Task: estimate the DFT-r2SCAN result for Y$_2$ZnSb$_4$ (I-4m2) (ISPIN = 1).
Answer: shear modulus 32 GPa and Young's modulus 81 GPa

Task: estimate the r2SCAN+rVV10 result for N2PbS2 (P212121, orthorhombic).
Answer: density 5.07 g/cm³, energy above competing phases 502 meV/atom and cohesive energy 3.55 eV/atom
When N2PbS2 (phase not stated) is measured, the density is 4.2 g/cm³.

Q: What does DFT-r2SCAN give for Mn$_2$O$_3$ (R-3)?
A: The largest atomic moment is 3.91 μB, the magnetisation is 0.00 T and the lead of parallel spins over the best other order is -80 meV per magnetic atom.
As measured, Mn2O3 (Pbca) has an ordered moment of 4.2 μB (for Mn, 2 K, neutron powder diffraction).

Task: estimate the DFT-PBEsol result for AgBaAs (P-6m2).
Answer: lowest optical phonon at the zone centre (negative if imaginary) 77.78 cm⁻¹